[r2SCAN meta-GGA] Rh-Pb-Bi compound RhPbBi in Fmmm: volume = 22.7 Å³ per atom
[DFT-LDA] Ti-Re-Au compound Ti₃ReAu₂ in P4/mmm (remark: doubtful): volume = 15.6 Å³ per atom
[PET-OMAD-S (machine-learned potential)] WNbAs2P2 in Cm: volume = 16.1 Å³ per atom
[MACE-MPA-0 (machine-learned potential)] HfGeTe in P4/nmm: volume = 21.1 Å³ per atom; vs measured: volume = 21.22 Å³/atom (diffraction)
[r2SCAN meta-GGA] magnesium manganese germanide (MgMn₆Ge₆) in Immm: volume = 15.0 Å³ per atom
[r2SCAN+rVV10] cesium rubidium europium chloride (Cs₂RbEuCl₆) in R-3m: volume = 38.1 Å³ per atom
[r2SCAN meta-GGA] wurtzite AlAs: volume = 22.8 Å³ per atom; vs measured: AlAs (F-43m): volume = 22.67 Å³/atom (diffraction)
[r2SCAN meta-GGA] Hf-Ir-In compound HfIrIn₅ in P4/mmm: volume = 21.7 Å³ per atom
[r2SCAN+rVV10] C₃H₈N₂O in P2₁/c: volume = 8.1 Å³ per atom; vs measured: volume = 9.08 Å³/atom (297 K, diffraction)
[PET-OMat-S (machine-learned potential)] Al₄BAs₃Sb₂ in R3m: volume = 24.3 Å³ per atom
[r2SCAN meta-GGA] tantalum iridium silicide (TaIrSi) in Pnma: volume = 14.7 Å³ per atom; vs measured: volume = 14.64 Å³/atom (diffraction)
[r2SCAN meta-GGA] NbVB4 in Immm: volume = 8.6 Å³ per atom
[r2SCAN+rVV10] MgCd2Br6 in C2/m: volume = 28.1 Å³ per atom
[r2SCAN meta-GGA] mercury tin fluoride (Hg₂SnF₈) in C2/m: volume = 14.4 Å³ per atom
[PET-MAD-S 1.6 (machine-learned potential)] magnesium indium selenide (MgIn₂Se₄) in I-42m: volume = 28.7 Å³ per atom
[r2SCAN+U] MnTiO₃-II: volume = 10.8 Å³ per atom; vs measured: MnTiO3 (R-3): volume = 10.89 Å³/atom (diffraction)
[r2SCAN meta-GGA] calcium silver zinc phosphide (Ca₃Ag₂Zn₂P₄) in P-3m1: volume = 20.2 Å³ per atom
[r2SCAN meta-GGA] sodium neodymium holmium oxide (Na₂NdHoO₄) in I-4m2: volume = 14.3 Å³ per atom
[r2SCAN meta-GGA] RbLiSiH6 in P312: volume = 12.6 Å³ per atom
[HSE06 hybrid DFT] Zn₂(NH₂)Br₃ in C2: volume = 22.5 Å³ per atom
[HISS] LaYSc₂Zn₂In₂ in P-4m2: volume = 24.1 Å³ per atom
[r2SCAN meta-GGA] yttrium nickel selenide (Y₆NiSe₅) in C2/m: volume = 24.1 Å³ per atom
[r2SCAN+rVV10] Ra₂Ag₃CuSn₂S₈ in P1: volume = 25.4 Å³ per atom
[PET-OMat-S (machine-learned potential)] Ni-Au-In compound NiAu₂In₄ in R-3m: volume = 22.3 Å³ per atom